{"formula": "Ca₃Pm₃TlGeN₂", "sg": "R3̄m, #166", "xc": "r²SCAN+rVV10", "bulk modulus [GPa]": 73}
{"formula": "Cd₄S₃Te", "sg": "P4̄m2, #115", "xc": "DFT (PBEsol)", "bulk modulus [GPa]": 55}
{"formula": "KAgF₆", "sg": "R3̄m, #166", "xc": "DFT-LDA", "bulk modulus [GPa]": 32}
{"formula": "Y₁₂Co₅Ga", "sg": "Immm, #71", "xc": "r2SCAN meta-GGA", "bulk modulus [GPa]": 56}
{"formula": "Sr₂GaZrS₅", "sg": "Cmc2₁, #36", "xc": "r2SCAN meta-GGA", "bulk modulus [GPa]": 52}
{"formula": "CaNi2O4", "sg": "P2/c", "xc": "r²SCAN+U", "bulk modulus [GPa]": 139}
{"formula": "La4BiSb2", "sg": "I-42d", "xc": "r²SCAN+rVV10", "bulk modulus [GPa]": 48}
{"formula": "Zr₆CSb", "sg": "R3̄, #148", "xc": "MACE-MPA-0 (machine-learned potential)", "bulk modulus [GPa]": 107}
{"formula": "Pd2Sn4Sb", "sg": "R-3m", "xc": "r2SCAN meta-GGA", "bulk modulus [GPa]": 78}
{"formula": "spinel Lu₂FeS₄", "xc": "r2SCAN meta-GGA", "bulk modulus [GPa]": 74}
{"formula": "MoCoGa", "sg": "I4mm", "xc": "r2SCAN meta-GGA", "bulk modulus [GPa]": 191}
{"formula": "TiNi₂", "sg": "Fd3̄m, #227", "xc": "DFT (PBEsol)", "bulk modulus [GPa]": 205}
{"formula": "BaSrAuSi3", "sg": "Fmmm", "xc": "r2SCAN meta-GGA", "bulk modulus [GPa]": 66}
{"formula": "orthorhombic MnAl₆", "xc": "r2SCAN meta-GGA", "bulk modulus [GPa]": 91}
{"formula": "C8H18Si2", "sg": "P21/c", "xc": "r²SCAN+rVV10", "bulk modulus [GPa]": 9}
{"formula": "AlSiTe3", "sg": "P-31m", "xc": "r²SCAN+rVV10", "bulk modulus [GPa]": 30}
{"formula": "C₆H₇NS", "sg": "Pc, #7", "xc": "r²SCAN+rVV10", "bulk modulus [GPa]": 15}
{"formula": "A-type Y2O3", "sg": "P-3m1", "experimental value": "Y2O3 (Ia-3): bulk modulus = 146 GPa (powder, equation of state)", "xc": "r2SCAN meta-GGA", "bulk modulus [GPa]": 153}
{"formula": "Cu2O3", "sg": "Fdd2", "xc": "r2SCAN meta-GGA", "bulk modulus [GPa]": 118}
{"formula": "V₂Ir₉Pt", "sg": "P4/mmm, #123", "xc": "r2SCAN meta-GGA", "bulk modulus [GPa]": 345}
{"formula": "Mg₃₀CdZnO₃₂", "sg": "P4/mmm, #123", "xc": "r2SCAN meta-GGA", "bulk modulus [GPa]": 167}
{"formula": "Sc₂MnOs₂Sn", "sg": "P3̄m1, #164", "xc": "DFT (PBEsol)", "bulk modulus [GPa]": 161}
{"formula": "TiRu₅Si₄", "sg": "P4/mmm, #123", "xc": "DFT (PBEsol)", "bulk modulus [GPa]": 267}
{"formula": "Ca₂Cu₃Al", "sg": "P6₃/mmc, #194", "xc": "DFT (PBEsol)", "bulk modulus [GPa]": 69}